Compound	Symmetry	Functional	ΔE_f [eV/atom]	experiment
Sr2AlTaO6	R-3, #148	HSE06	-3.18	-
MgP2	I4122	PBEsol	-0.38	-
SrYBO4	P21/m	r2SCAN	-3.29	-
Ba4PtP	P2/m	PBEsol	-0.69	-
Sr4Sn11TcO16	Pm	r2SCAN	-1.73	-
half-Heusler TiNiSn	F-43m, #216	PBEsol	-0.58	-
Ni2In3	P-3m1	r²SCAN+rVV10	-0.23	formation enthalpy -104 kJ/mol (at 298 K)
SnC5ONH4SCl	P-1	r²SCAN+rVV10	-0.19	-
PbNb6S8	P-3, #147	r2SCAN	-1.21	-
MnCuAl	Imma, #74	r2SCAN	-0.22	-
C8H5BrCl3N3	P21/m, #11	r²SCAN+rVV10	0.01	-
Sc3MgAl12	P4/mmm, #123	r2SCAN	-0.35	-
Ge2WO5	Pbcn, #60	r2SCAN	-1.63	-
AuAgCu6In4	P3m1, #156	MACE-MPA-0 (machine-learned potential)	0.06	-
SrAg2S2	P-3m1, #164	PBEsol	-0.91	-
Ta4Co2N	Fd-3m, #227	r2SCAN	-0.59	-